{"formula": "double perovskite La₂MnTiO₆", "xc": "r2SCAN+U", "mean onsite force constant of the lanthanum atoms [N/m]": 178, "mean onsite force constant of the manganese atoms [N/m]": 151, "mean onsite force constant of the titanium atoms [N/m]": 322, "mean onsite force constant of the oxygen atoms [N/m]": 153}
{"formula": "K4Pu3SbS8", "sg": "R-3m", "xc": "r2SCAN+rVV10", "energy offset ΔE to the next same-spin valence band [eV]": 0.00, "energy offset to the valence-band maximum of the other spin channel [eV]": 0.98}
{"formula": "CaPdPb", "sg": "P-62m", "xc": "r²SCAN", "superconducting gap parameter Δ [meV]": 0.070, "λL [nm]": 64, "superconducting coherence length [nm]": 1000, "electronic heat capacity coefficient renormalised by electron-phonon coupling [mJ/(K² mol of formula units)]": 5.0, "N(EF) for both spins [per eV per atom]": 0.48, "plasma frequency ωp [eV]": 3.7}
{"formula": "SnP2S6", "sg": "R3", "xc": "r2SCAN and r2SCAN+rVV10", "n (E ⊥ c)": 2.642, "refractive index for light polarized along the c axis": 2.165}
{"formula": "EuAg₂Te₂ (europium silver telluride)", "sg": "P-3m1", "xc": "r2SCAN+rVV10", "Vzz(Te) [×10²¹ V/m²]": 1.26, "asymmetry parameter of the electric field gradient at Te": 0.00}
{"formula": "La6SbTe3S2", "sg": "C2/m", "xc": "r2SCAN+rVV10", "La-5d N(EF) per eV per La atom": 0.71, "La-4f N(EF) per eV per La atom": 0.14, "Sb-5s N(EF) per eV per Sb atom": 0.004, "Sb-5p N(EF) per eV per Sb atom": 0.089, "Te-5s N(EF) per eV per Te atom": 0.002, "Te-5p N(EF) per eV per Te atom": 0.069}
{"formula": "Fe₂Zn intermetallic", "sg": "I4₁/amd", "xc": "r²SCAN", "n(Fe 3d) per atom summed over filled states": 6.8, "centroid of the occupied Fe 3d PDOS (EF = 0) [eV]": -2.58, "n(Zn 3d) per atom summed over filled states": 9.9, "centroid of the occupied Zn 3d PDOS (EF = 0) [eV]": -7.53}
{"formula": "amorphous Al2Hf2O7 on GaN", "xc": "r2SCAN with hybrid band edges", "remark": "a learned potential made the glass", "valence-band edge of the semiconductor above that of the insulator [eV]": 1.132}
{"formula": "Pd", "xc": "AM05", "volume [Å^3/atom]": 14, "measured": "volume = 14.75 Å³/atom (diffraction)"}
{"formula": "Sc₃Pd₁₂Cu intermetallic", "sg": "P4/mmm", "xc": "r²SCAN", "real part of the dielectric constant at a wavelength of 633 nm": 13, "imaginary part of the dielectric function at 633 nm": 21}
{"formula": "cubic silicon(110) covered by orthorhombic Sr₃Sn₂O₇(100)", "xc": "r2SCAN+rVV10", "separation work [J m⁻²]": 1.08, "shortest distance across the interface [Å]": 1.63, "interfacial dipole [eV]": -3.67}
{"formula": "Na₆AsPS₈", "sg": "Pm", "xc": "r2SCAN+D3(BJ)-ATM", "remark": "doubtful: it includes the strain energy of another functional's geometry", "Na₃AsS₄–Na₃PS₄ mixing energy (Pmn21 endmembers as reference) [meV/atom]": 0.233}
{"formula": "barytocalcite BaCa(CO₃)₂", "case": "(1 0 0) surface plane, 3 O termination above Ca, from the bulk band edges", "xc": "HSE", "surface ionization potential (IP) [eV]": 6.8}
{"formula": "InAl₄Sb₅ (indium aluminum antimonide)", "sg": "Imm2", "case": "(0 1 0) surface plane, InSb termination above AlSb, from the bulk band edges", "xc": "r2SCAN+rVV10", "surface ionization potential (IP) [eV]": 4.8}
{"formula": "ScZr₆Co₂ intermetallic", "sg": "Immm", "xc": "r²SCAN", "volume-normalized absorption cross section of a small nanosphere in water (400–700 nm) [μm²/μm³]": 13, "volume-normalized absorption cross section of a small nanosphere in water (700–1350 nm) [μm²/μm³]": 4.3}
{"formula": "Y₂TeH₄", "sg": "R-3m", "xc": "GGA-PBEsol", "reciprocal of the direction-averaged inverse hole effective mass [m_e]": 0.106, "Voigt–Reuss–Hill shear modulus [GPa]": 58.50, "E_Hill [GPa]": 141.4, "elastic stiffness coefficient c11 [GPa]": 174.4, "elastic stiffness coefficient c12 [GPa]": 41.64}
{"formula": "Sr2ZnBiN", "sg": "P21/m", "case": "at 600 K", "xc": "r2SCAN+rVV10", "50% thermal conductivity accumulation frequency [cm-1]": 35, "90% thermal conductivity accumulation frequency [cm-1]": 88}
{"formula": "CdZnSe₂ (cadmium zinc selenide)", "sg": "P3m1", "xc": "r2SCAN+rVV10", "n(Cd 4d) per atom summed over filled states": 10, "normalized first moment of the occupied Cd 4d projected density of states about the VBM [eV]": -8.00, "n(Zn 3d) per atom summed over filled states": 10, "normalized first moment of the occupied Zn 3d projected density of states about the VBM [eV]": -6.51, "n(Se 4p) per atom summed over filled states": 5.2, "normalized first moment of the occupied Se 4p projected density of states about the VBM [eV]": -2.36}
{"formula": "CsKMgF4", "sg": "I4mm", "xc": "r²SCAN", "Vzz(Cs) [×10²¹ V/m²]": 1.72, "asymmetry parameter of the electric field gradient at Cs": 0.00, "Cs NQCC (absolute value) [MHz]": 0.142, "max. NQR freq. (Cs) [MHz]": 0.031, "Vzz(K) [×10²¹ V/m²]": 1.44, "asymmetry parameter of the electric field gradient at K": 0.00}
{"formula": "amorphous Si oxynitride with 13% N", "xc": "r2SCAN+rVV10", "remark": "a learned potential made the glass; this method failed its lab check; its conductivities tend to be low", "κAF(300 K) [W/m·K]": 0.996, "coefficient of thermal diffusivity at 300 K [mm²/s]": 0.578}
{"formula": "Sr2Bi", "sg": "I4/mmm", "case": "electrons", "xc": "HSE06 with spin–orbit coupling", "600 K Seebeck coefficient when doped to 1e+18 carriers per cubic centimeter [μV/K]": -15, "600 K Seebeck coefficient when doped to 1e+19 carriers per cubic centimeter [μV/K]": -17, "600 K Seebeck coefficient when doped to 1e+20 carriers per cubic centimeter [μV/K]": -33, "600 K Seebeck coefficient when doped to 1e+21 carriers per cubic centimeter [μV/K]": -49}
{"formula": "LaAuIn intermetallic", "sg": "P-62m", "xc": "r²SCAN", "max. phonon frequency [cm-1]": 152, "average phonon frequency [cm-1]": 91, "Debye temperature ΘD based on the mean phonon frequency ⟨ω⟩ [K]": 175, "largest gap in the phonon spectrum [cm-1]": 0, "zero-point energy [meV/atom]": 17.0, "constant-volume specific heat capacity at 298 K [J g⁻¹ K⁻¹]": 0.163}
{"formula": "Sr₂PdPt₃Ge₄ (strontium palladium platinum germanide)", "sg": "P-4m2", "xc": "r²SCAN", "real part of the dielectric constant at a wavelength of 633 nm": -12, "imaginary part of the dielectric function at 633 nm": 13}
{"formula": "Ag2CdGeS4", "sg": "I-4", "case": "+0.75% biaxial strain in the (001) plane", "xc": "HSE", "remark": "without LO-TO splitting", "highest phonon wavenumber at q = 0 (without LO–TO splitting) [cm-1]": 376}
{"formula": "Ge₈Te₇Se", "sg": "R3m", "xc": "r2SCAN with spin–orbit coupling", "remark": "The undoped crystal's own electrons and holes change the coefficient by 10 μV/K or more up to 10¹⁸ per cm³ at 600 K and up to 10¹⁹ at 900 K, and the second set's often at heavier doping and lower temperature too. Those values hang on the gap, and on giving electrons and holes the same relaxation time. r2SCAN usually makes a gap too narrow. HSE06 gives these bands a gap of 0.52 eV", "intrinsic carrier density at 300 K [cm⁻³]": 8.2e+15, "intrinsic carrier density at 600 K [cm⁻³]": 9.2e+17, "intrinsic carrier density at 900 K [cm⁻³]": 7.1e+18}
{"formula": "HfCr₄Al intermetallic", "sg": "F-43m", "xc": "r²SCAN", "Vzz(Hf) [×10²¹ V/m²]": 3.45, "asymmetry parameter of the electric field gradient at Hf": 0.69, "Hf NQCC (absolute value) [MHz]": 281, "max. NQR freq. (Hf) [MHz]": 57.2, "Vzz(Cr) [×10²¹ V/m²]": -3.29, "asymmetry parameter of the electric field gradient at Cr": 0.74}
{"formula": "Cu₃FeS₄ (copper iron sulfide)", "sg": "I-42m", "case": "(1 1 2) surface plane, 4 S termination above Cu₃Fe", "xc": "r²SCAN", "E_vac − EF [eV]": 6.2}
{"formula": "Mn₃Rh₄Si (manganese rhodium silicide)", "sg": "I4/mmm", "xc": "r²SCAN", "remark": "metallic, and in good metals electrons carry most of the heat", "bulk-to-shear modulus ratio": 1.99, "longitudinal sound velocity vL [km/s]": 5.91, "S-wave velocity VS [km/s]": 3.25, "Debye-averaged speed of sound [km/s]": 3.62, "θD [K]": 452, "minimum lattice thermal conductivity κ_min [W/m·K]": 1.2}
{"formula": "MoPt", "sg": "Pmma", "xc": "r²SCAN", "E_f [eV/atom]": -0.3}
{"formula": "HfTi₄In₃ intermetallic", "sg": "P4/mmm", "xc": "r²SCAN", "size of the spin moment per titanium atom with spin-orbit interaction included [Bohr magnetons]": 0.78}
{"formula": "Bi₄O₄Se₃", "sg": "Amm2", "case": "Lu substitutional on Bi", "xc": "the study of a defect (r2SCAN, against HSE06's band edges)", "defect formation energy (DFE) with EF at the center of the band gap, under defect-favoring growth conditions [eV]": 0.60}
{"formula": "NbMoMn₃P₅ (niobium molybdenum manganese phosphide)", "sg": "Pmc2₁", "case": "NSP calculation", "xc": "r2SCAN+rVV10", "theoretical bandgap energy [eV]": 0.0}